[DFT-HSE06] Ga3O7V [#160], temperature: 300: lattice thermal conductivity in its best direction at 300 K by the Boltzmann equation in HSE06 = 5.11 W/(m K), mean lattice thermal conductivity with one isotope of each element at 300 K by the Boltzmann equation in HSE06 = 4.96 W/(m K), share of the heat-carrying phonons' scattering that is by four-phonon collisions at 300 K by the Boltzmann equation in HSE06 = 29.0 %, free path beyond which half of the heat is carried at 300 K by the Boltzmann equation in HSE06 = 27.4 nm, lattice thermal conductivity along a at 300 K by the Boltzmann equation in HSE06 = 5.11 W/(m K), lattice thermal conductivity along b at 300 K by the Boltzmann equation in HSE06 = 5.11 W/(m K)
[DFT-PBEsol] zinc telluride [#62], under an applied pressure of 2 GPa: volume = 26.3 Å³ per atom [observed: ZnTe (F-43m) at ambient pressure: volume 28.08 Å³/atom (diffraction)]
[DFT-r2SCAN] Ba5RhPd [C2/c]: volume = 47.3 Å³ per atom
[DFT-r2SCAN] Pd2Se3Sn [#164]: band centre from the Fermi level (filled shells, Se 4p) = -3.68 eV
[r2SCAN+rVV10 and r2SCAN] 3R-zirconium(II) chloride (remark: signs depend on the cell's orientation): piezoelectric stress coefficient (e15) = 0.00 C/m², piezoelectric stress coefficient (e22) = 0.04 C/m², piezoelectric stress coefficient (e31) = 0.01 C/m², piezoelectric stress coefficient (e33) = 0.02 C/m²
[DFT-r2SCAN] AgAu8Ge2 [C2/m]: absorption of a small sphere in water (400 to 700 nm) = 20 μm²/μm³, absorption of a small sphere in water (700 to 1350 nm) = 2.9 μm²/μm³
[DFT-r2SCAN] BiNaP2S6 [#1]: mean Bader basin volume (Na) = 9.8 Å³, mean Bader basin volume (Bi) = 22.2 Å³, mean Bader basin volume (P) = 10.9 Å³, mean Bader basin volume (S) = 29.0 Å³
[r2SCAN+DMFT at 600 K, paramagnetic] BaCoN [Cmcm], double counting: following, bands: r2scan, kelvin: 600: paramagnet's gap by DMFT = 0.0 eV
[DFT-r2SCAN] W2CoIr5 [Amm2]: largest spin moment within a sphere = 1.66 μB
[DFT-HSE06] HfLiRbS3 [#63], Nb_{Hf} center: transition level above valence band (+1/0) = 1.32 eV, transition level below conduction band (+1/0) = 1.20 eV, transition level above valence band (0/-1) = 1.81 eV, transition level below conduction band (0/-1) = 0.70 eV
[PBEsol with spin–orbit coupling] Pd2PtAg [Cmmm]: electron phonon coupling lambda = 0.25, three lowest branches share of lambda = 44 %, superconducting temperature = 0.00 K, superconducting temperature anisotropic = 0.00 K, Sommerfeld coefficient with phonon enhancement = 12 mJ/(K² mol of formula units), states of both spins at Fermi level = 1.00 per eV per atom
[r2SCAN+rVV10] Ca3BN3 [P4/mmm]: calculated band gap = 0.81 eV
[r2SCAN+rVV10] Br16Ge5Pb3 [#8]: calculated least direct gap with spin-orbit coupling = 2.40 eV
[HSE06 with spin–orbit coupling] AlRhRuTi [#216], electron transport: Seebeck coefficient at 600 K (doping 1e+18 per cm³) = -146 μV/K, Seebeck coefficient at 600 K (doping 1e+19 per cm³) = -464 μV/K, Seebeck coefficient at 600 K (doping 1e+20 per cm³) = -297 μV/K, Seebeck coefficient at 600 K (doping 1e+21 per cm³) = -112 μV/K
[DFT-r2SCAN] Ba3CuO9Ru2 [#11]: elastic constant (C11) = 220 GPa, elastic constant (C12) = 74.1 GPa, elastic constant (C13) = 78.1 GPa, elastic constant (C22) = 210 GPa, elastic constant (C23) = 56.4 GPa, elastic constant (C33) = 155 GPa
[rVV10] Ga4SSe2Te [#6]: lowest optical phonon at the zone centre (negative if imaginary) = 52.45 cm⁻¹
[r2SCAN with spin–orbit coupling] As2O8TaTl [#164]: valence spin splitting = 0.00 meV, valence spin splitting coefficient α = 0.00 eV Å, conduction spin splitting = 0.00 meV, conduction spin splitting coefficient α = 0.00 eV Å
[DFT-HSE06] RhRu3Sn8 [#89]: volume = 19.3 Å³ per atom
[DFT-r2SCAN] TiNbPt2 [P4/mmm]: interband ε2 (3 eV) = 17, interband ε2 (5 eV) = 13
[DFT-r2SCAN] MgPt2Zn5 [#71]: plasma frequency = 6.06 eV, rms Fermi velocity = 8.78 ×10⁵ m/s, resistivity times mean free path = 12.7 ×10⁻¹⁶ Ω m², lowest plasma frequency = 4.93 eV, highest plasma frequency = 7.11 eV, resistivity times mean free path along best axis = 9.49 ×10⁻¹⁶ Ω m²
[DFT-r2SCAN] Ir2LaScTa [#119]: nearest neighbours (Sc–Ir) = 2.62 Å, nearest neighbours (Ta–Ir) = 2.62 Å, nearest neighbours (La–Ir) = 3.41 Å
[DFT-HSE06] lithium hexahydridoplatinate(IV) [#225]: calculated least direct gap = 5.64 eV
[DFT-r2SCAN] O5Ru2 [#12], for T = 600 K: cubic forces at classical thermal displacements percent of harmonic = 21, four phonon percent of heat carrying phonons scattering = 10, tunnelling percent of conductivity = 2
[r2SCAN with HSE06 band edges] Sr3InRhO6 [R-3c], N on O's site, in the growth that favours it most: formation energy with Fermi level in mid gap = 2.88 eV
[PET-OMat-S (machine-learned potential)] cadmium tin diarsenide [#115]: mean lattice thermal conductivity at 300 K = 7.500 W/(m K), lattice thermal conductivity across the c axis at 300 K = 7.866 W/(m K), lattice thermal conductivity along the c axis at 300 K = 6.767 W/(m K), mean lattice thermal conductivity at 300 K with a single isotope of each element = 7.667 W/(m K) [observed: CdSnAs2 (I-42d): thermal conductivity 7.5 W/(m K) (polycrystal, 300 K); CdSnAs2 (chalcopyrite, I-42d): thermal conductivity 4 W/(m K) (300 K)]
[DFT-r2SCAN] Pd14PtZn [#38]: sizes of spin moments (with spin-orbit coupling, Pt) = 0.28 μB, net spin moment (with spin-orbit coupling) = 4.13 μB per formula unit
[r2SCAN shifted to the HSE06 gap] AlAs2Cu2GaO10 [#4]: refractive index at 589 nm (at 38° from a) = 1.66, refractive index at 589 nm (at 48° from c) = 1.74, refractive index at 589 nm (along b) = 1.77
[DFT-r2SCAN] Cu2HgSeSiTe3 [#8], (100) biaxial strain, ε = +2% (remark: doubtful: the gap is so narrow that the bands may be crossed or inverted): calculated smallest direct gap = 0.122 eV
[r2SCAN with HSE06 band edges] N2OSrW [#1], V_{W} center, 1a site at x = 0.64, y = 0.62, z = 0.11, in equilibrium with the competing phases the host would decompose into (remark: further charges may be stable): formation energy with Fermi level in mid gap = 4.00 eV
[PBE+D3] copper aluminium ditelluride [#122]: calculated least direct gap = 1.24 eV [observed: band gap 2.18 eV (single crystal, 80 K, absorption edge from transmission and reflection)]
[DFT-r2SCAN] Al2NP [Pmc21], -1.5% uniaxial strain along [010]: energy relative to the unstrained cell = 1.995 meV/atom, uniaxial stress, positive in tension = -2.809 GPa
[r2SCAN+U] Al2BiMo2O12Sm [#7]: density = 6.42 g/cm³, energy above competing phases = 40 meV/atom